Calculated properties

Within r2SCAN meta-GGA, intermetallic Ni$_2$Cu$_3$Zn$_4$Ga (P4/mmm) is found to have a theoretical density of 8.73 g/cm3, an atomisation energy per atom of 3.16 eV/atom and a density of states at the Fermi level of 0.34 per eV per atom.
Ag2 Ge1 Hg1 S2 Se2 (Pc) was studied in r2SCAN meta-GGA, where its theoretical density equals 5.94 g/cm3, its energy relative to competing phases equals -3 meV/atom and its atomisation energy per atom equals 2.90 eV/atom.
Within r²SCAN+rVV10, a-La$_{0.2}$Al$_{0.2}$O$_{0.6}$ (remark: a learned potential made the glass) is found to have a ρ of 4.96 g/cm3.
Sr$_3$Ga$_2$O$_6$ (strontium gallium oxide) (R-3) was studied in r2SCAN meta-GGA, where its theoretical density equals 4.64 g/cm3, its energy relative to competing phases equals 45 meV/atom and its atomisation energy per atom equals 5.18 eV/atom.
Within r2SCAN meta-GGA, GaAl$_6$Sb$_7$ (gallium aluminum antimonide) (R3m) is found to have a theoretical density of 4.375 g/cm3, an average nearest-neighbor distance of 2.671 Å, a cell parameter a of 4.366 Å, a length of lattice vector c of 74.77 Å and a ⟨d⟩ from the Sb site to its 4 NNs of 2.672 Å.
Ti$_5$Ge$_2$ (titanium germanide) (Pnma) (spin polarisation off) was studied in r²SCAN+rVV10, where its theoretical density equals 5.57 g/cm3, its atomisation energy per atom equals 5.21 eV/atom and its density of states at the Fermi level equals 0.649 per eV per atom.
a-As$_{45}$Te$_{55}$ was studied in r²SCAN+rVV10, where its density (d) equals 5.372 g/cm3, its Young's modulus E equals 19.284 GPa, its ⟨CN⟩ equals 2.500, its bond length (mean) equals 2.643 Å and its E$_{form}$ equals 0.118 eV/atom.
Within r2SCAN meta-GGA, Co$_{66}$Nb$_{18}$Ta$_{16}$ metallic glass (remark: a learned potential made the glass) is found to have a mass per unit volume of 10.7 g/cm3.
Within r²SCAN+rVV10, C3H6N2O (I41/a) is found to have a theoretical density of 1.55 g/cm3.
Within r²SCAN+rVV10, CeP (cerium phosphide) (Fm-3m) is found to have a theoretical density of 5.55 g/cm3, an energy relative to competing phases of -272 meV/atom, an atomisation energy per atom of 5.68 eV/atom and a density of states at the Fermi level of 1.22 per eV per atom. Experiment gives it a density of 5.56 g/cm³ (X-ray).
Be1 Se3 Te1 Zn3 (R3m) was studied in r2SCAN meta-GGA, where its theoretical density equals 5.183 g/cm3, its average nearest-neighbor distance equals 2.431 Å, its cell parameter a equals 4.006 Å, its length of lattice vector c equals 39.41 Å and its ⟨d⟩ from the Be site to its 4 NNs equals 2.408 Å.
Within r²SCAN+rVV10, a-Y$_2$O$_3$-Al$_2$O$_3$-HfO$_2$-Ta$_2$O$_5$ (29.1 mol% HfO$_2$, 25.6 mol% Al$_2$O$_3$ and 11.1 mol% Ta$_2$O$_5$, balance Y$_2$O$_3$) (remark: a learned potential made the glass) is found to have a density (d) of 6.101 g/cm3, a Young's modulus E of 136.649 GPa, an average cation coordination number of 5.909, a bond length (mean) of 2.122 Å and an E$_{form}$ of -3.557 eV/atom.
a-As$_7$Ge$_{32}$Se$_{61}$ was studied in r²SCAN+rVV10 (remark: a learned potential made the glass), where its density (d) equals 4.291 g/cm3, its Young's modulus E equals 17.899 GPa, its ⟨CN⟩ equals 2.683, its bond length (mean) equals 2.396 Å and its E$_{form}$ equals -0.175 eV/atom.
Within r²SCAN+rVV10, intermetallic SrAg$_5$ (P6/mmm) is found to have a theoretical density of 8.19 g/cm3, an energy relative to competing phases of -21 meV/atom, an atomisation energy per atom of 3.13 eV/atom and a density of states at the Fermi level of 0.37 per eV per atom. In experiments on it, the density is 8.16 g/cm³ (hexagonal).
Within r²SCAN+rVV10, a-Si$_{0.69}$Y$_{0.31}$O$_x$N$_y$ (N/(N+O) = 0.2) (remark: a learned potential made the glass) is found to have a density (d) of 3.492 g/cm3, a Young's modulus E of 111.468 GPa, an average cation coordination number of 4.722, a bond length (mean) of 1.934 Å and an E$_{form}$ of -2.841 eV/atom.
amorphous Si70Ba20Y10 oxynitride with 16% N was studied in r²SCAN+rVV10 (remark: a learned potential made the glass), where its mass per unit volume equals 3.56 g/cm3.
Within r²SCAN+rVV10, a-ZnO-SnO$_2$-WO$_3$ (37 mol% SnO$_2$ and 11 mol% WO$_3$, balance ZnO) (remark: a learned potential made the glass) is found to have a density (d) of 6.354 g/cm3, a Young's modulus E of 100.856 GPa, an average cation coordination number of 5.091, a bond length (mean) of 2.011 Å and an E$_{form}$ of -1.770 eV/atom.
rammelsbergite (NiAs2) (Pnnm) was studied in r2SCAN meta-GGA, where its theoretical density equals 7.099 g/cm3, its average nearest-neighbor distance equals 2.348 Å, its cell parameter a equals 4.746 Å, its unit-cell parameter b equals 5.770 Å, its length of lattice vector c equals 3.563 Å and its ⟨d⟩ from the As site to its 4 NNs equals 2.394 Å. As measured, NiAs2 (Pnnm) has a density of 7.088 g/cm³ (marcasite, 298 K) and a = 4.758, b = 5.795, c = 3.544 Å (diffraction, on the paper's own axes).
BaAl$_2$ZrO$_6$ (barium aluminum zirconium oxide) (Pbcn) was studied in r2SCAN meta-GGA, where its theoretical density equals 4.69 g/cm3, its energy relative to competing phases equals 96 meV/atom and its atomisation energy per atom equals 6.56 eV/atom.
Within r²SCAN+rVV10, Ge4 H8 N2 S2 (C2/c) is found to have a theoretical density of 2.851 g/cm3, an average nearest-neighbor distance of 1.604 Å, a cell parameter a of 13.54 Å, a unit-cell parameter b of 5.425 Å, a length of lattice vector c of 12.57 Å and a β angle of the conventional unit cell of 99.52 °.
intermetallic ScTaCo$_6$ (Fm-3m) was studied in r2SCAN meta-GGA, where its theoretical density equals 9.86 g/cm3, its energy relative to competing phases equals 132 meV/atom, its atomisation energy per atom equals 5.07 eV/atom and its density of states at the Fermi level equals 1.03 per eV per atom.
Ba6Pt3Au (P21/m) was studied in r2SCAN meta-GGA, where its theoretical density equals 7.09 g/cm3, its energy relative to competing phases equals 16 meV/atom, its atomisation energy per atom equals 4.01 eV/atom and its density of states at the Fermi level equals 0.61 per eV per atom.
Within r2SCAN meta-GGA, CaPt$_2$O$_5$ (calcium platinum oxide) (P-1) (spin polarisation off) is found to have a theoretical density of 7.92 g/cm3 and an atomisation energy per atom of 4.81 eV/atom.
Within r2SCAN meta-GGA, Ni$_3$Ga$_2$Ge (nickel gallium germanide) (P6/mmm) is found to have a theoretical density of 7.75 g/cm3, an energy relative to competing phases of 40 meV/atom, an atomisation energy per atom of 4.24 eV/atom and a density of states at the Fermi level of 0.53 per eV per atom.
Within r2SCAN meta-GGA, Ba1 H1 O2 Y1 (Imma) is found to have a theoretical density of 5.21 g/cm3, an energy relative to competing phases of 71 meV/atom and an atomisation energy per atom of 5.46 eV/atom.
Within r²SCAN+U+rVV10, NiPNO5 (Pmn21) (remark: elastically unstable) is found to have a theoretical density of 2.76 g/cm3.
a-SiO$_2$-Y$_2$O$_3$-B$_2$O$_3$ (20.1 mol% Y$_2$O$_3$ and 14.1 mol% B$_2$O$_3$, balance SiO$_2$) was studied in r²SCAN+rVV10 (remark: a learned potential made the glass), where its density (d) equals 3.231 g/cm3, its Young's modulus E equals 74.368 GPa, its average cation coordination number equals 4.539, its bond length (mean) equals 1.885 Å and its E$_{form}$ equals -3.155 eV/atom.
As1 Se1 Zn2 (P-4m2) was studied in r2SCAN meta-GGA, where its theoretical density equals 5.32 g/cm3, its energy relative to competing phases equals 135 meV/atom, its atomisation energy per atom equals 2.49 eV/atom and its density of states at the Fermi level equals 0.25 per eV per atom.
Within r2SCAN meta-GGA, intermetallic LiRh$_2$Au$_2$In$_7$ (P-1) is found to have a theoretical density of 9.76 g/cm3, an atomisation energy per atom of 3.32 eV/atom and a density of states at the Fermi level of 0.326 per eV per atom.
IrO(AsO4) (P212121) was studied in r²SCAN+rVV10, where its theoretical density equals 6.21 g/cm3, its energy relative to competing phases equals 58 meV/atom and its atomisation energy per atom equals 4.56 eV/atom.
Within DFT (PBEsol), intermetallic SrCu$_2$Ga (R-3m) is found to have a theoretical density of 5.83 g/cm3, an energy relative to competing phases of -23 meV/atom and a density of states at the Fermi level of 0.47 per eV per atom.
Within r2SCAN meta-GGA, B$_{14}$Fe$_{71}$Ni$_9$W$_6$ metallic glass (remark: a learned potential made the glass) is found to have a density (d) of 8.558 g/cm3, a ⟨CN⟩ of 12.315, a bond length (mean) of 2.520 Å and an E$_{form}$ of 0.096 eV/atom.